Computed values

r2SCAN run on Pt2 Rh1 V1 (P4/mmm, #123) finished: bulk modulus K = 255 GPa
r2SCAN run on dinickel nitride (P4/mmm, #123) finished: electric field gradient (EFG) Vzz at nitrogen nuclei = -2.54 ×10²¹ V/m², N quadrupolar asymmetry parameter ηQ = 0.00, magnitude of e²qQ/h at the N site = 1.26 MHz, N NQR frequency ν_NQR (highest line) = 0.942 MHz
HSE06 + SOC run on Be3 K4 O5 (C2/c, #15), valence-band holes (remark: The holes are so heavy that they may hop rather than move in bands, which the calculation assumes) finished: max. power factor/τ (T = 300 K) = 5.6 ×10¹⁰ W/(m K² s), max. power factor/τ (T = 600 K) = 7.8 ×10¹⁰ W/(m K² s), max. power factor/τ (T = 900 K) = 9.4 ×10¹⁰ W/(m K² s)
r²SCAN+rVV10 run on SrAs (Immm) finished: magnitude of e²qQ/h at the As site = 234 MHz, As NQR frequency ν_NQR (highest line) = 117 MHz
r²SCAN+rVV10 run on Au3 Te2 Tl2 (I2_13, #199) finished: average volume per atom = 27.7 Å^3/atom
r²SCAN with HSE06 band edges run on HfMo on an a-Al2O3 substrate (remark: a learned potential made the glass; doubtful) finished: Schottky barrier height for holes = 4.597 eV
r2SCAN run on Al1 Ga4 In1 N8 Y2 (Amm2, #38) finished: average volume per atom = 13.3 Å^3/atom
r²SCAN shifted to the HSE06 gap run on O14 Rh1 Si2 Sr8 (C2, #5) finished: index of refraction at 589 nm for light polarized 15° from the c-axis = 1.86, refractive index at 589 nm in a direction 35° from the a axis = 1.94, refractive index for 589 nm light polarised parallel to the b-axis = 1.99
r²SCAN+rVV10 run on Sr5SeS4 (C2/m), (101) surface, ending in Sr5SeS4 over Sr5SeS4 finished: E − E_VBM of occupied surface states = 0.11 eV, direction-averaged surface stress (tensile positive) = 0.9 N/m
r²SCAN+D4 run on germanium diselenide (Ibam, #72) finished: E_f = -0.27 eV atom⁻¹ [measured: GeSe2 (P21/c): formation enthalpy = -102 kJ/mol (by combustion calorimetry in fluorine)]
PET-MAD-S 1.6+D3(BJ) (machine-learned potential) run on Br2 I3 In1 K4 (C2/m, #12) finished: Hill-averaged shear modulus GH = 7.12 GPa, E_Hill = 18.43 GPa, highest Gamma-point phonon wavenumber of the calculated cell = 135.5 cm-1, excess enthalpy over a mechanical mixture of I4/m K4InBr5 and I4/m K4InI5 = 8.065 meV/atom, νH = 0.294, longitudinal wave velocity of the polycrystalline aggregate = 2.677 km s⁻¹
r2SCAN run on Hf3TaRh (I4mm) finished: bulk modulus K = 147 GPa
HSE06 run on Cd1 Mg1 S2 (Pmc2_1, #26) finished: net spin moment = 0.00 μB/atom
HSE06 run on Hf4 In1 Rh1 (P4/mmm, #123) finished: mean density of states in a window of roughly ±0.2 eV centred on EF = 0.423 states/eV per atom
r2SCAN run on calcium thiogallate (Cccm, #66) finished: B/G = 1.66, P-wave velocity VP = 4.89 km s⁻¹, vt = 2.82 km s⁻¹, average sound velocity = 3.13 km s⁻¹, TD = 332 K, κL,min = 0.74 W m-1 K-1
r2SCAN run on Ag1 Au1 In1 (I4mm, #107) finished: E_f = -0.13 eV atom⁻¹